With r²SCAN, we obtain for Gd₂Re₂Si₂B (space group C2/m, No. 12) an average Bader volume of Gd of 17.0 Å3, an average Bader volume of Re of 20.3 Å3, an average Bader volume of Si of 18.4 Å3 and an average Bader volume of B of 12.7 Å3.
With r2SCAN+rVV10, we obtain for Ag₂Ga₂TeSe₃ (space group C2, No. 5) a C44 of 20.6 GPa, a C55 of 14.0 GPa, a C66 of 21.4 GPa, a C15 of -7.5 GPa, a C25 of 0.2 GPa and a C35 of 2.5 GPa.
In the lab, CaGa2Al2 (I4/mmm) shows a volume of 20.16 Å³/atom (diffraction). Calculations on CaGa₂Al₂ (space group I4/mmm, No. 139) with r²SCAN yield a volume per atom of 19.7 A^3/atom.
With r²SCAN, we obtain for ytterbium niobate (YbNbO₄) (space group C2/c, No. 15) a C46 of -1.9 GPa.
Calculations on NdNi2As2 (space group P4/nmm) with r²SCAN yield a temperature coefficient of resistance (TCR) at room temperature of 0.35 % per K, an electrical resistivity at 77 K of 5.8 μΩ-cm, a resistivity of a 8 nm nanowire along the most favorable of the three axes at room temperature of 53 μΩ-cm, a current-weighted average electron MFP ⟨ℓ⟩ at room temperature of 8.9 nm, a transport relaxation time τtr (Drude model, 300 K) of 11 fs and an electronic thermal conductivity from the Wiedemann–Franz law at room temperature of 25 W/m-K.
Calculations on copper thiochromite (CuCr₂S₄) (space group Pnma, No. 62) with r²SCAN yield a Cu 3d electron count per atom (filled states) of 9.5, a centroid of the occupied Cu 3d PDOS (EF = 0) of -2.63 eV, a Cr 3d electron count per atom (filled states) of 4.7, a centroid of the occupied Cr 3d PDOS (EF = 0) of -2.52 eV, a S 3p electron count per atom (filled states) of 4.7 and a centroid of the occupied S 3p PDOS (EF = 0) of -3.46 eV.
Calculations on P at the N position (PN) in BeCN₂ (space group I-4m2, No. 119) (host decomposition products as atomic reservoirs) with r2SCAN with HSE06 band edges (remark: further charges may be stable) yield a defect formation energy at mid-gap of 6.12 eV.
With r²SCAN, we obtain for Bi₁₄WO₂₄ (space group I4/m, No. 87) a total DOS at the Fermi energy calculated with SOC of 0.21 per eV per atom.
Calculations on InSbS₃ (space group Cmc2₁, No. 36) with rev-vdW-DF2 yield a volume per atom of 23.9 A^3/atom.
With r²SCAN, we obtain for CeYSb₂ (space group R-3m, No. 166) a calculated band-gap energy of 0.00 eV.
With r²SCAN, we obtain for LiLa2Sn6 (space group Cmm2) (no spin) a theoretical density of 6.70 g/cc, a cohesive energy per atom of 3.78 eV/atom and a N(EF) of 0.23 per eV per atom.
With r2SCAN+rVV10, we obtain for Ca₂Sn₂Bi (space group P4/mbm, No. 127) a λ at the reflectance dip of 420 nm and a dip reflectivity R_dip of 50 %.